| compound | space group | observed | theory | remark | top optical phonon [cm⁻¹] |
|---|---|---|---|---|---|
| NiNb2O6 (nickel(II) niobate) | C2/m | NiNb2O6 (columbite, orthorhombic, Pbcn): highest zone-centre phonon 882 cm⁻¹ (powder, 300 K, micro-Raman) | r2SCAN+U | has imaginary modes; without LO-TO splitting | 841 |